Simulation summary

| compound | space group | system | method | result | expt. |
|---|---|---|---|---|---|
| BaCa2YAu4 | No. 166 | - | r2SCAN | energy above the convex hull 56 meV per atom; cohesive energy per atom 3.81 eV/atom; electronic density of states at the Fermi level N(E_F) 0.60 per eV per atom; band-structure Sommerfeld coefficient γ_band 11.36 mJ/(mol K²); mass density 8.70 g/cc; DFT+SOC formation energy -0.817 eV/atom | - |
| NbCoNiPt | No. 47 | - | r2SCAN | energy above the convex hull 82 meV per atom; cohesive energy per atom 5.70 eV/atom; electronic density of states at the Fermi level N(E_F) 0.31 per eV per atom; band-structure Sommerfeld coefficient γ_band 2.88 mJ/(mol K²); mass density 12.67 g/cc; DFT+SOC formation energy -0.332 eV/atom | - |
| (10-10) Ti2TaZn6 surface | No. 191 | film thickness 6.3 Å | PBEsol+DMFT | electronic specific-heat coefficient γ 40.842 mJ/(mol K²) | - |
| cubic TiAl3 | - | - | PBEsol | orientation-averaged linear thermal expansion coefficient α_L(300 K) 11.62 ppm/°C; Grüneisen γ(300 K) 1.618; heat capacity at room temperature under constant pressure 90.92 J/(mol K); S at 298.15 K 90.92 J/(mol K) | TiAl3 (I4/mmm): linear thermal expansion coefficient 13.5 10⁻⁶/K; TiAl3 (γ, I4/mmm): standard entropy 94.6 J/(mol K) (298 K); TiAl3 (I4/mmm): heat capacity 98.38 J/(mol K) (298 K) |
| Ba3LaB24 | P4/mmm | - | r2SCAN | energy above the convex hull 0.0 meV per atom; cohesive energy per atom 6.20 eV/atom; electronic density of states at the Fermi level N(E_F) 0.05 per eV per atom; band-structure Sommerfeld coefficient γ_band 3.4 mJ/(mol K²); mass density 4.43 g/cc | - |
| Mn3Si | Pmmn | - | PBEsol+DMFT | electronic specific-heat coefficient γ 31.676 mJ/(mol K²) | Mn3Si (Fm-3m): Sommerfeld coefficient 68.8 mJ/(mol K²) (roughly, at low temperatures, from the heat capacity, on a polycrystal) |
| Zr4BN | Imma | - | r2SCAN | energy above the convex hull 51 meV per atom; cohesive energy per atom 6.53 eV/atom; electronic density of states at the Fermi level N(E_F) 0.34 per eV per atom; band-structure Sommerfeld coefficient γ_band 4.74 mJ/(mol K²); mass density 6.12 g/cc | - |
| LuMo2Si2 | No. 139 | - | PBEsol+DMFT | electronic specific-heat coefficient γ 11.755 mJ/(mol K²) | - |
| Rh3Ni4 | - | thin film exposing the (001) face, around 12 Å thick, {100} surface in the parent cubic setting, substitutional Ru on the outermost Rh sites | PBEsol+DMFT | electronic specific-heat coefficient γ 55.293 mJ/(mol K²) | - |
| X2-Lu2SiO5 | - | - | r2SCAN | 300 K volume 12.92 Å³/atom; theoretical density at a temperature of 300 K 7.36 g/cc; static-lattice bulk modulus 108 GPa; bulk modulus of elasticity at 0 K 109 GPa; bulk modulus of elasticity at room temperature 108 GPa; C_p(300 K) 144.8 J/(mol K) | volume 12.86 Å³/atom (293 K, diffraction), density 7.4 g/cm³ (Ce-activated scintillator), bulk modulus 113 GPa (polycrystal, 295 K, impulse excitation) |
| Ga2Se2S | No. 9 | - | r2SCAN | 50 K vibrational entropy 23.0 J/(mol K); 100 K vibrational entropy 61.5 J/(mol K); 200 K vibrational entropy 125.0 J/(mol K); 298 K vibrational entropy 169.0 J/(mol K); 600 K vibrational entropy 253.0 J/(mol K); 1000 K vibrational entropy 315.5 J/(mol K) | - |
| β-Nb2C | P-31m | - | PBEsol+DMFT | electronic specific-heat coefficient γ 2.649 mJ/(mol K²) | NbC0.5 (alloy, orthorhombic): Sommerfeld coefficient 0.839 mJ/(mol K²) |